Simulation summary

| compound | symmetry | system | functional | remark | result | measured |
|---|---|---|---|---|---|---|
| CsPu3F9 | P-6m2, no. 187 | - | r²SCAN+U | - | EFG V_zz (Cs) -2.35 ×10²¹ V/m²; EFG asymmetry (Cs) 0.01; magnitude of C_Q(Cs) 0.195 MHz; highest ν_NQR(Cs) 0.042 MHz | - |
| Hf4AlGe | I422, no. 97 | - | r²SCAN | - | imaginary dielectric function ε_2 (interband only) at 0.5 eV 69; imaginary dielectric function ε_2 (interband only) at 0.75 eV 32; imaginary dielectric function ε_2 (interband only) at 1 eV 26; imaginary dielectric function ε_2 (interband only) at 1.25 eV 23; imaginary dielectric function ε_2 (interband only) at 1.5 eV 18; imaginary dielectric function ε_2 (interband only) at 2 eV 15 | - |
| melt-quenched amorphous ZrO2 | - | Nb replacing Zr | HSE | this method missed its lab check; a learned potential made the glass | spread (1σ) across sites of the vertical defect level above E_v for charge +1 to 0 0.22 eV; spread (1σ) across sites of the vertical defect level above E_v for charge 0 to +1 0.12 eV; spread (1σ) across sites of the vertical defect level above E_v for charge -1 to 0 0.27 eV | - |
| Rb2CoCrSe4 | Fddd, no. 70 | - | r²SCAN+rVV10 | - | Rb 4p orbital occupancy per atom 6.0; centroid of the occupied Rb 4p PDOS (E_VBM = 0) -11.31 eV; Co 3d orbital occupancy per atom 7.5; centroid of the occupied Co 3d PDOS (E_VBM = 0) -3.11 eV; Cr 3d orbital occupancy per atom 5.0; centroid of the occupied Cr 3d PDOS (E_VBM = 0) -2.64 eV | - |
| YCrMoN4 | Pmmn | - | r²SCAN | - | maximum local moment m_max 1.11 Bohr magnetons; magnetization 0.00 T; abs((N_↑ − N_↓)/(N_↑ + N_↓)) at E_F 0.00 % | - |
| Fm-3m Al(110) on P31c Ge3N4(10-10), fit 2 | - | - | r²SCAN+rVV10 with HSE06 band edges | this method failed a lab check: a barrier's change between two metals on one substrate | n-type SBH 1.57 eV; p-type SBH 2.25 eV | - |
| AcMg3Bi3 | R-3 | - | r²SCAN+rVV10 | - | mean Bader basin volume V_Bader of Ac 28.8 Å^3; mean Bader basin volume V_Bader of Mg 8.5 Å^3; mean Bader basin volume V_Bader of Bi 60.0 Å^3 | - |
| C15 ZrV2 | Fd-3m, no. 227 | - | r²SCAN | - | first-neighbor distance r(V–V) 2.62 Å; Zr–V nearest-neighbor distance 3.08 Å | - |
| interface of SiGe (37.5% Ge) with Si, pseudomorphic on Ge(001) | - | - | HSE06 + SOC | - | conduction band step from the first layer to the second layer -0.314 eV; valence band step from the second layer to the first layer 0.180 eV; computed energy gap of the first layer 0.602 eV; computed energy gap of the second layer 0.469 eV | - |
| Zr2Pd9Cu | P4/mmm, no. 123 | - | r²SCAN | - | Bader partial charge averaged over Zr sites 1.82 e; Bader partial charge averaged over Pd sites -0.43 e; Bader partial charge averaged over Cu sites 0.26 e | - |
| calcium fluoride (CaF2) | Fm-3m, no. 225 | O replacing F | r²SCAN | the host may rearrange around O_F(+1) | (+/0) thermodynamic transition level above the valence band edge 0.97 eV | - |
| ReAlGe | P4/nmm, no. 129 | - | r²SCAN-L | - | mean atomic volume 14.4 Å³/atom | - |
| barium hexafluoropalladate (BaPdF6) | Fm-3m, no. 225 | - | HSE12s | - | lowest optical phonon frequency at Γ (imaginary shown as negative) -29.60 1/cm | - |
| TiRuSi | P-62m, no. 189 | - | GGA-PBEsol | - | mean atomic volume 14.0 Å³/atom | TiRuSi (Ima2): volume 14.16 Å³/atom (diffraction) |
| Cs2PdI2Br4 | I4/mmm, no. 139 | - | HSE06 + SOC | - | S_undoped(600 K) -710 μV/K; S_undoped(900 K) -529 μV/K | - |
| Ca2SnSiTe6 | Pnma | - | r²SCAN | - | formation enthalpy -0.72 eV per atom | - |